{"formula": "ilmenite-type MgSiO₃", "case": "at p = 3 GPa", "experimental value": "MgSiO3 (R-3) at ambient pressure: linear thermal expansion coefficient 8.13 10⁻⁶/K (298 to 876 K, X-ray cell volumes), heat capacity 77 J/(mol K) (300 K, smoothed fit to three published calorimetric data sets); MgSiO3 (enstatite, Pbca) at ambient pressure: Grüneisen parameter 1.23 (300 K); MgSiO3 (ilmenite, R-3) at ambient pressure: linear thermal expansion coefficient 10 10⁻⁶/K (along c, 298 to 876 K)", "xc": "DFT-PBEsol", "lowest optical phonon frequency at Γ (imaginary shown as negative) [cm^-1]": 290.6, "coefficient of linear expansion at 300 K averaged over the three principal axes [ppm/°C]": 5.989, "in-plane (⊥ c) coefficient of linear thermal expansion at 300 K [ppm/°C]": 5.192, "c-axis coefficient of thermal expansion (CTE) at 300 K [ppm/°C]": 7.582, "Grüneisen γ(300 K)": 1.275, "isobaric heat capacity at 300 K [J/(mol K)]": 79.35}
{"formula": "Ba₂NCl", "sg": "R3̄m, No. 166", "xc": "DFT (LDA)", "lowest optical phonon frequency at Γ (imaginary shown as negative) [cm^-1]": 68.50, "coefficient of linear expansion at 300 K averaged over the three principal axes [ppm/°C]": 12.39, "in-plane (⊥ c) coefficient of linear thermal expansion at 300 K [ppm/°C]": 12.56, "c-axis coefficient of thermal expansion (CTE) at 300 K [ppm/°C]": 12.03, "Grüneisen γ(300 K)": 1.248, "isobaric heat capacity at 300 K [J/(mol K)]": 96.64}
{"formula": "6H-SiC", "sg": "P6₃mc, No. 186", "experimental value": "linear thermal expansion coefficient 4.5 10⁻⁶/K (6H), linear thermal expansion coefficient 4.2 10⁻⁶/K (6H, in the basal plane, 273 to 696 K), linear thermal expansion coefficient 4.7 10⁻⁶/K (6H, along c), heat capacity 27.6 J/(mol K) (6H, 300 K); SiC (phase not stated): Grüneisen parameter 0.76 (300 K)", "xc": "DFT-PBEsol", "lowest optical phonon frequency at Γ (imaginary shown as negative) [cm^-1]": 139.7, "coefficient of linear expansion at 300 K averaged over the three principal axes [ppm/°C]": 2.292, "in-plane (⊥ c) coefficient of linear thermal expansion at 300 K [ppm/°C]": 2.246, "c-axis coefficient of thermal expansion (CTE) at 300 K [ppm/°C]": 2.383, "Grüneisen γ(300 K)": 0.696, "isobaric heat capacity at 300 K [J/(mol K)]": 27.32}
{"formula": "YKSe₂", "sg": "R3̄m, No. 166", "xc": "DFT-PBEsol", "lowest optical phonon frequency at Γ (imaginary shown as negative) [cm^-1]": 101.2, "coefficient of linear expansion at 300 K averaged over the three principal axes [ppm/°C]": 16.45, "in-plane (⊥ c) coefficient of linear thermal expansion at 300 K [ppm/°C]": 13.15, "c-axis coefficient of thermal expansion (CTE) at 300 K [ppm/°C]": 23.06, "Grüneisen γ(300 K)": 1.364, "isobaric heat capacity at 300 K [J/(mol K)]": 98.32}
{"formula": "Ca₂Si", "sg": "Fm3̄m, No. 225", "xc": "DFT-PBEsol", "lowest optical phonon frequency at Γ (imaginary shown as negative) [cm^-1]": 192.7, "coefficient of linear expansion at 300 K averaged over the three principal axes [ppm/°C]": 13.50, "Grüneisen γ(300 K)": 1.208, "isobaric heat capacity at 300 K [J/(mol K)]": 71.37, "standard entropy at 298.15 K [J/(mol K)]": 95.58}
{"formula": "CuPt-type In₀.₅Ga₀.₅P", "xc": "DFT-PBEsol", "lowest optical phonon frequency at Γ (imaginary shown as negative) [cm^-1]": 63.06, "coefficient of linear expansion at 300 K averaged over the three principal axes [ppm/°C]": 5.248, "in-plane (⊥ c) coefficient of linear thermal expansion at 300 K [ppm/°C]": 5.538, "c-axis coefficient of thermal expansion (CTE) at 300 K [ppm/°C]": 4.667, "Grüneisen γ(300 K)": 0.707, "isobaric heat capacity at 300 K [J/(mol K)]": 44.72}
{"formula": "ordered In₀.₇₅Ga₀.₂₅As", "sg": "P4̄m2, No. 115", "xc": "PET-OMAD-S (machine-learned potential)", "lowest optical phonon frequency at Γ (imaginary shown as negative) [cm^-1]": 44.33, "coefficient of linear expansion at 300 K averaged over the three principal axes [ppm/°C]": 7.548, "Grüneisen γ(300 K)": 0.833, "isobaric heat capacity at 300 K [J/(mol K)]": 47.72, "standard entropy at 298.15 K [J/(mol K)]": 76.66}
{"formula": "NbTaHfC₃", "sg": "I4mm, No. 107", "xc": "DFT-PBEsol", "lowest optical phonon frequency at Γ (imaginary shown as negative) [cm^-1]": 143.2, "coefficient of linear expansion at 300 K averaged over the three principal axes [ppm/°C]": 5.890, "Grüneisen γ(300 K)": 1.977, "isobaric heat capacity at 300 K [J/(mol K)]": 113.46, "standard entropy at 298.15 K [J/(mol K)]": 120.12}
{"formula": "cubic Na3Sb", "sg": "Fm-3m", "experimental value": "Na3Sb (P63/mmc): standard entropy 176.2 J/(mol K) (298 K)", "xc": "DFT-PBEsol", "lowest optical phonon frequency at Γ (imaginary shown as negative) [cm^-1]": 85.22, "coefficient of linear expansion at 300 K averaged over the three principal axes [ppm/°C]": 43.30, "Grüneisen γ(300 K)": 1.915, "isobaric heat capacity at 300 K [J/(mol K)]": 103.92, "standard entropy at 298.15 K [J/(mol K)]": 171.52}
{"formula": "K2Te", "sg": "Fm-3m", "xc": "DFT-PBEsol", "lowest optical phonon frequency at Γ (imaginary shown as negative) [cm^-1]": 105.0, "coefficient of linear expansion at 300 K averaged over the three principal axes [ppm/°C]": 27.67, "Grüneisen γ(300 K)": 1.292, "isobaric heat capacity at 300 K [J/(mol K)]": 75.96, "standard entropy at 298.15 K [J/(mol K)]": 144.60}
{"formula": "ordered In₀.₅Al₀.₅Sb", "sg": "R3m, No. 160", "xc": "DFT-PBEsol", "lowest optical phonon frequency at Γ (imaginary shown as negative) [cm^-1]": 37.46, "coefficient of linear expansion at 300 K averaged over the three principal axes [ppm/°C]": 4.960, "Grüneisen γ(300 K)": 0.580, "isobaric heat capacity at 300 K [J/(mol K)]": 47.22, "standard entropy at 298.15 K [J/(mol K)]": 77.12}
{"formula": "CoRuSi₂", "sg": "P4/mmm, No. 123", "xc": "PET-OMAD-S (machine-learned potential)", "lowest optical phonon frequency at Γ (imaginary shown as negative) [cm^-1]": 128.1, "coefficient of linear expansion at 300 K averaged over the three principal axes [ppm/°C]": 11.72, "in-plane (⊥ c) coefficient of linear thermal expansion at 300 K [ppm/°C]": 13.31, "c-axis coefficient of thermal expansion (CTE) at 300 K [ppm/°C]": 8.555, "Grüneisen γ(300 K)": 2.612, "isobaric heat capacity at 300 K [J/(mol K)]": 91.24}
{"formula": "YAlN2", "sg": "P3m1", "xc": "PET-OMAD-S (machine-learned potential)", "lowest optical phonon frequency at Γ (imaginary shown as negative) [cm^-1]": 157.5, "coefficient of linear expansion at 300 K averaged over the three principal axes [ppm/°C]": 6.499, "in-plane (⊥ c) coefficient of linear thermal expansion at 300 K [ppm/°C]": 11.81, "c-axis coefficient of thermal expansion (CTE) at 300 K [ppm/°C]": -4.124, "Grüneisen γ(300 K)": 1.140, "isobaric heat capacity at 300 K [J/(mol K)]": 75.28}
{"formula": "ScNaSe₂", "sg": "R3̄m, No. 166", "xc": "DFT-PBEsol", "lowest optical phonon frequency at Γ (imaginary shown as negative) [cm^-1]": 129.5, "coefficient of linear expansion at 300 K averaged over the three principal axes [ppm/°C]": 17.92, "in-plane (⊥ c) coefficient of linear thermal expansion at 300 K [ppm/°C]": 14.85, "c-axis coefficient of thermal expansion (CTE) at 300 K [ppm/°C]": 24.06, "Grüneisen γ(300 K)": 1.410, "isobaric heat capacity at 300 K [J/(mol K)]": 97.08}
{"formula": "defect chalcopyrite Ga₂ZnSe₄", "experimental value": "Ga2ZnSe4 (phase not stated): heat capacity 166.6 J/(mol K) (300 K, smoothed values)", "xc": "PET-OMAD-S (machine-learned potential)", "lowest optical phonon frequency at Γ (imaginary shown as negative) [cm^-1]": 77.34, "coefficient of linear expansion at 300 K averaged over the three principal axes [ppm/°C]": 10.66, "Grüneisen γ(300 K)": 0.783, "isobaric heat capacity at 300 K [J/(mol K)]": 166.53, "standard entropy at 298.15 K [J/(mol K)]": 254.80}
{"formula": "ordered Sc₀.₅Al₀.₅N", "sg": "R3̄m, No. 166", "xc": "PET-OMAD-S (machine-learned potential)", "lowest optical phonon frequency at Γ (imaginary shown as negative) [cm^-1]": 211.9, "coefficient of linear expansion at 300 K averaged over the three principal axes [ppm/°C]": 7.656, "in-plane (⊥ c) coefficient of linear thermal expansion at 300 K [ppm/°C]": 7.827, "c-axis coefficient of thermal expansion (CTE) at 300 K [ppm/°C]": 7.315, "Grüneisen γ(300 K)": 1.691, "isobaric heat capacity at 300 K [J/(mol K)]": 36.34}